First-principles data

Formula, Space group, Case, Theory, Result, lab value
Ca(NH2)2, "P2_1/c, No. 14", -, r²SCAN, electron mass 4° off the a-axis 0.47 m₀; electron mass transverse to that direction 0.49 m₀, -
C5H7NO, "P2_1/c, No. 14", -, r2SCAN+rVV10, cell volume per atom 8 A^3/atom, "volume 8.76 Å³/atom (103 K, diffraction)"
Zn3O2F2, "I4_1md, No. 109", no spin, HSE, cell volume per atom 12 A^3/atom, -
(010)-oriented CsMn(SCN)3 surface, "P2_1/c, No. 14", -, the study of adsorption in HSE06 (starting from r2SCAN+rVV10's structures), CO adsorption energy (HSE06) -0.05 eV, -
(100)-oriented Cd2SeTe surface, "Pmn2_1, No. 31", 8.9 Å film, PET-MAD-S 1.6 (machine-learned potential), γ_surf 0.3 J/m^2, -
ScMg2Co9, "R-3m, No. 166", -, r²SCAN, d(log moment)/d(log volume) 0.59; bulk modulus 140 GPa, -
Y3Pd2Ga4, C2/m, -, r²SCAN, Ga 4p orbital occupancy per atom 2.3; band center ε_4p − E_F of occupied Ga states -2.49 eV, -
LaYV2O8, "I-4m2, No. 119", at 600 K, r²SCAN, third-order force as a percentage of the second-order force for classical thermal displacements 20; 4ph percentage of the scattering rate of heat-carrying modes 18; wave-like tunneling share of κ_L in percent 19, -